Calculated properties

zirconium triselenide (P2_1/m, #11), under biaxial strain of -3% in the (001) plane; r²SCAN+D3(BJ); volume per atom 23 Å^3/atom [experiment: unstrained ZrSe3 (P21/m): volume 23.89 Å³/atom (diffraction)]
Sn2VF6 (P-3m1, #164); r²SCAN+U; T_N 3.8 K; mean-field ordering temperature 5.2 K; Curie–Weiss temperature 0.30 K; magnon band width 1.1 meV; highest magnon speed 0.29 km/s